Task: estimate the r²SCAN result for Y₂(SO₄)₃ (yttrium sulfate) in R-3c, No. 167.
Answer: formation enthalpy -2.32 eV/atom
Measurements on Y2(SO4)3 (phase not stated) find a formation enthalpy of -3952 kJ/mol (298 K).

Q: What does r²SCAN give for Ba₃P₁₄ in P2₁/c, No. 14?
A: The atomic volume is 25.9 Å³/atom.
In experiments on Ba3P14 (P21/c), the volume is 24.94 Å³/atom (diffraction).

Q: What does r²SCAN give for In3AlPSb3 in Amm2?
A: The minimum optical phonon frequency ω_min at the Γ point (imaginary modes negative) is 37.40 cm^-1.

Task: estimate the r2SCAN+rVV10 result for hexagonal Tc(0001) deposited on aragonite-type NdBO₃(011).
Answer: minimum atom–atom distance between film and substrate 2.37 Å and interface dipole Δ 1.97 eV

Task: estimate the r²SCAN result for the Ti 2p XPS peak of Ti₂Ag in I4/mmm, No. 139 (reference: titanium, in space group 194).
Answer: EB referred to the Fermi level 453.96 eV, ΔBE 0.16 eV, initial-state CLS 0.17 eV and BE shift due to core-hole screening -0.01 eV

Q: What does r²SCAN give for YMg₂Cr₃S₈ in R-3m, No. 166 (at 600 K)?
A: The phonon frequency below which 50% of the heat is carried is 54 cm^-1 and the phonon frequency below which 90% of the heat is carried is 171 cm^-1.

Q: What does r²SCAN give for PbGa₄S₇ in Pc, No. 7?
A: The formation enthalpy is -0.82 eV/atom.

Q: What does r2SCAN+rVV10 give for Cu2PuBr8 in C2/m?
A: The μ_Cu is -0.08 μB and the μ_Pu is 4.21 μB.

Task: estimate the r²SCAN result for LaMg3Cu8 in R3m.
Answer: spectral extent of optical hyperbolicity 0.00 eV and average interband contribution to Im(ε) in the 800–2500 nm range 61

Q: What does r²SCAN give for amorphous Sb22As20S32Se26 (remark: a learned potential made the glass)?
A: The static relative permittivity is 19.614.

Q: What does r²SCAN give for Ti3PdAl4 in P4/mmm?
A: The ε″ (interband, 0.5 eV) is 59, the ε″ (interband, 0.75 eV) is 43, the ε″ (interband, 1 eV) is 32, the ε″ (interband, 1.25 eV) is 25, the ε″ (interband, 1.5 eV) is 23 and the ε″ (interband, 2 eV) is 18.

Q: What does r2SCAN+D3(BJ)-ATM give for C₄H₁₀N₂O₄ in Pccn, No. 56 (+1% biaxial strain in the (010) plane)?
A: The atomic volume is 8.5 Å³/atom.
Measurements on unstrained C4H10N2O4 (Pccn) find a volume of 8.60 Å³/atom (293 K, diffraction).

Q: What does r2SCAN with HSE06 band edges give for a Se vacancy (VSe) in Mg₂SeS in R-3m, No. 166 (in the growth that favours it most) (remark: further charges may be stable)?
A: The formation energy at the VBM for charge state +2 is -2.68 eV, the formation energy at the VBM for charge state +1 is -0.64 eV and the formation energy at the VBM for charge state 0 is 1.63 eV.

Q: What does HSE06+D3 give for Hf₂TiS₆ in P-3m1, No. 164 (+2% biaxial strain in the (0001) plane, other dimensions held)?
A: The minimum optical phonon frequency ω_min at the Γ point (imaginary modes negative) is 14.02 cm^-1.

Task: estimate the HSE06 result for AgCdInS3 in Cm.
Answer: calculated lowest direct bandgap 1.25 eV, mass per unit volume 4.76 g cm⁻³ and energy above the lowest-energy combination of other phases 16 meV per atom

Q: What does r²SCAN give for MoMnGaC in P-6m2, No. 187?
A: The molybdenum 4d occupation number per atom is 5.2, the DOS-weighted average of E − EF over occupied Mo 4d states is -3.68 eV, the manganese 3d occupation number per atom is 5.6, the DOS-weighted average of E − EF over occupied Mn 3d states is -3.12 eV, the gallium 4s occupation number per atom is 1.1 and the DOS-weighted average of E − EF over occupied Ga 4s states is -7.01 eV.